When GaB2P3 (space group P3m1) (at 16 GPa) is calculated with DFT (r2SCAN), the volumetric change is -9.859 %.
When MnZr(BO3)2 (space group #148) is calculated with GW (G0W0 from r2SCAN), the calculated electronic band gap is 5.37 eV.
When MgCdSe4 (space group #14) (temperature: 600, bands: hse06, carriers: holes, doping: 19) is calculated with phonons at Γ and the response to a field (r2SCAN+rVV10), the DC dielectric constant specified in the AMSET settings is 12.5 and the ħω_po is 22 meV.
We ran DFT (r2SCAN) on SrPdCd2 (space group #63) and found that its L* value is 84, its redness (a*) is 4, its CIELAB b* (+ yellow, − blue) is 12 and its metric chroma C*ab is 13.
When chromium niobate (space group #60) is calculated with hybrid DFT (HSE06), the calculated electronic band gap is 3.52 eV. Experiment gives CrNbO4 (alloy, P42/mnm) a band gap of 2.39 eV (UV-vis diffuse reflectance).
We ran r2SCAN+U+rVV10 shifted to the HSE06 gap on CsCd2MnBr8 (space group #2) and found that its calculated onset–gap separation (E_onset − E_gap) is 0.06 eV, its direct optical absorption onset E_onset at 10 μm⁻¹ is 1.59 eV, its α_dir(589 nm) is 13 per μm and its limiting efficiency of a 0.5-micrometre-thick solar cell based on the direct absorption spectrum is 28.6 %.
When Ru34AlO2 (space group #166) is calculated with DFT (r2SCAN), the crystallographic density Dx is 11.96 g cm⁻³, the energy above the lowest-energy combination of other phases is 21 meV/atom, the cohesive energy per atom is 6.26 eV atom⁻¹ and the total density of states (TDOS) at EF is 0.71 per eV per atom.
We ran DFT-PBEsol on Hf6GaP2(10-10) surface (space group #189) (film thickness 18.5 Å) and found that its γ_surf is 2.03 J/m2.
When Y24Cu7CrO48 (space group #2) is calculated with r2SCANh, the heat of formation is -3.11 eV atom⁻¹.
When a-(ZnO)0.719(In2O3)0.124(ZrO2)0.157 is calculated with r2SCAN+rVV10 (remark: a learned potential made the glass), the harmonic cV at 500 K is 0.514 J/(g K) and the harmonic cV at 600 K is 0.528 J/(g K).
When KYbFeO3 (space group #63) is calculated with r2SCAN+U shifted to the HSE06 gap, the calculated onset–gap separation (E_onset − E_gap) is 0.00 eV, the direct optical absorption onset E_onset at 10 μm⁻¹ is 2.54 eV, the α_dir(589 nm) is 0.00 per μm and the limiting efficiency of a 0.5-micrometre-thick solar cell based on the direct absorption spectrum is 13.7 %.
We ran DFT (r2SCAN) on YRu2RhGa4 (space group #166) and found that its plasma energy is 3.86 eV, its vF,rms is 4.70 ×10⁵ m/s, its product of electrical resistivity ρ and carrier mean free path λ is 17.4 ×10⁻¹⁶ Ω m², its ħω_p,min is 1.71 eV, its largest principal plasma frequency is 4.58 eV and its resistivity–mean free path product along the best axis is 13.0 ×10⁻¹⁶ Ω m².